{"formula": "ScInMo2O8", "sg": "P-3m1", "xc": "r2SCAN+U", "energy above the convex hull [meV/atom]": 150, "ρ_calc [g cm⁻³]": 3.73}
{"formula": "CaPmReN4", "sg": "P21/m", "xc": "r2SCAN shifted to the HSE06 gap", "589 nm refractive index for polarization 13° off the c-axis": 2.33, "refractive index nb at 589 nm": 2.35, "refractive index at 589 nm in a direction 11° from the a axis": 2.44}
{"formula": "ScAlTeO6", "sg": "P-31c", "case": "Sc vacancy, in the growth that favours it most", "xc": "r2SCAN with HSE06 band edges", "formation energy at the VBM for charge state +2 [eV]": 5.47, "formation energy at the VBM for charge state +1 [eV]": 6.44, "formation energy at the VBM for charge state -2 [eV]": 10.73, "formation energy at the VBM for charge state -3 [eV]": 12.86}
{"formula": "MgZnLa₂In₂", "sg": "Cmcm, no. 63", "xc": "HSE06 hybrid DFT", "remark": "doubtful: it includes the strain energy of another functional's geometry", "relative energy E_rel (reference: Immm ordering) [meV/atom]": 10.99}
{"formula": "YFe₁₀Si₂", "sg": "Immm, no. 71", "expt.": "YFe10Si2 (ThMn12 type, I4/mmm): saturation moment per atom = 1.082 μB (77 K)", "xc": "r2SCAN meta-GGA", "net spin moment [μB per atom]": 1.86}
{"formula": "TiVO₄", "sg": "Cm, no. 8", "xc": "r2SCAN+U", "mean V spin moment together with the spin it induces in its surroundings [μ_B]": 1}
{"formula": "Sr₃IrO₆", "sg": "R3̄, no. 148", "case": "nitrogen atom occupying an oxygen lattice site (NO) (site 1 of 2), 1 out of 24", "xc": "revPBE0", "remark": "not the ground state", "computed maximum gap around the Fermi energy [eV]": 2.456, "computed HOMO-LUMO energy gap ΔEHL [eV]": 2.456, "net spin magnetic moment per cell [μ_B]": 9, "largest atomic spin magnetic moment [μ_B]": 1.494}
{"formula": "Zr₃OsCu", "sg": "Cmcm, no. 63", "xc": "r2SCAN meta-GGA", "interband contribution to ε2 at 0.5 eV": 66, "interband contribution to ε2 at 0.75 eV": 65, "interband contribution to ε2 at 1 eV": 47, "interband contribution to ε2 at 1.25 eV": 31, "interband contribution to ε2 at 1.5 eV": 30, "interband contribution to ε2 at 2 eV": 24}
{"formula": "CdMg₄SSe₄", "sg": "I4̄m2, no. 119", "xc": "r2SCAN meta-GGA", "computed electronic band gap [eV]": 2.65}
{"formula": "ordered In₀.₂₅Al₀.₇₅Sb", "sg": "P3m1, no. 156", "case": "under biaxial strain of +2% in the (112̄0) plane", "xc": "r2SCAN+D3(BJ)", "computed electronic band gap [eV]": 0.84}
{"formula": "LiInP", "sg": "P6₃/mmc, no. 194", "case": "bands: r2scan, direction: fastest, kelvin: 300, field: 100, length: 50", "xc": "Monte Carlo on r2SCAN's valleys", "remark": "with couplings borrowed from higher states", "longitudinal electron mobility (∥ E, Monte Carlo) [cm2/V·s]": 470}
{"formula": "Sc7NiBr12", "sg": "R-3", "case": "neutral Br vacancy (site 1 of 2), 40-atom cell", "xc": "HSE06 hybrid DFT", "net spin magnetic moment per cell [μ_B]": 3, "largest atomic spin magnetic moment [μ_B]": 0.580}
{"formula": "Mg₂CdSe₃", "sg": "Cc, no. 9", "xc": "DFT (PBEsol)", "electron effective mass [mₑ]": 0.16}
{"formula": "SrPdSn₃", "sg": "Fmm2, no. 42", "expt.": "SrPdSn3 (I4mm): volume = 25.77 Å³/atom (diffraction)", "xc": "HSE06 hybrid DFT", "volume [Å3/atom]": 26.2}
{"formula": "NaYbSiO₄", "sg": "Pnma, no. 62", "case": "T = 600 K", "xc": "r2SCAN meta-GGA", "phononic part of the thermal conductivity for heat flow along the crystallographic a axis [W/mK]": 2.4, "lattice thermal conductivity along the b axis [W/mK]": 3.2, "lattice thermal conductivity κl in the c direction [W/mK]": 2.6}
{"formula": "GaCrF₃", "sg": "P1̄, no. 2", "xc": "r2SCAN+U+rVV10", "24 component of the elastic stiffness tensor in Voigt notation [GPa]": -7.4, "25 component of the elastic stiffness tensor in Voigt notation [GPa]": -2.9, "26 component of the elastic stiffness tensor in Voigt notation [GPa]": -1.3, "34 component of the elastic stiffness tensor in Voigt notation [GPa]": -0.4, "35 component of the elastic stiffness tensor in Voigt notation [GPa]": -10.9, "36 component of the elastic stiffness tensor in Voigt notation [GPa]": -3.7}
{"formula": "LaAuZn₄", "sg": "Cmcm, no. 63", "xc": "r2SCAN meta-GGA", "zinc 3d occupation number per atom": 10, "normalized first moment of the occupied Zn 3d projected density of states about EF [eV]": -7.34}
{"formula": "MgHf₂N₃", "sg": "Pnma, no. 62", "xc": "r2SCAN meta-GGA", "hafnium 5d occupation number per atom": 2.3, "normalized first moment of the occupied Hf 5d projected density of states about EF [eV]": -4.91, "nitrogen 2p occupation number per atom": 4.4, "normalized first moment of the occupied N 2p projected density of states about EF [eV]": -4.91}
{"formula": "Pr2NiO4", "sg": "I4/mmm", "xc": "r2SCAN+U", "remark": "4f levels left out", "energy above the convex hull [meV/atom]": 21, "ρ_calc [g cm⁻³]": 7.29, "non-4f contribution to the total magnetic moment [μB per formula unit]": 0.00}
{"formula": "BaSi₂P₂", "sg": "P4₂mc, no. 105", "case": "silicon vacancy defect (VSi), Wyckoff 4e, x = 0.17, y = 0.5, z = 0.61", "xc": "r2SCAN with HSE06 band edges", "remark": "further charges may be stable", "ZPL (e⁻ capture at q = +1) [eV]": 0.88, "relaxation energy E_rel (electron capture, initial charge +1) [eV]": 0.33, "average phonon energy ⟨ħω⟩ for electron trapping at a defect of charge +1 [meV]": 26, "classical NMP barrier (e⁻ capture, initial charge state +1) [eV]": 0.22, "luminescence band maximum for radiative capture of an electron by the defect with charge +1 [eV]": 0.54, "emission FWHM at 300 K for electron capture in charge state +1 [eV]": 0.32}
{"formula": "Cu₂InAlSe₄", "sg": "I4̄2m, no. 121", "case": "magnesium atom occupying an aluminum lattice site (MgAl), in the growth limit that most favours this defect", "xc": "r2SCAN with HSE06 band edges", "formation energy at the VBM for charge state 0 [eV]": 0.82, "formation energy at the VBM for charge state -1 [eV]": 0.90}
{"formula": "wolframite-type ScTaO₄", "sg": "P2/c, no. 13", "case": "scandium vacancy defect (VSc), in the growth limit that most favours this defect", "xc": "r2SCAN with HSE06 band edges", "remark": "further charges may be stable", "formation energy for EF in the middle of the band gap [eV]": 1.93}
{"formula": "Fr₂AsIBr₄", "sg": "I4mm, no. 107", "case": "in the unit cell of Fr₂PIBr₄", "xc": "r2SCAN meta-GGA", "static dielectric constant κ": 7.4}
{"formula": "Sr₂SiS₄", "sg": "P2₁/m, no. 11", "xc": "perturbation theory (r2SCAN)", "high-frequency dielectric constant used as input to AMSET": 4.4}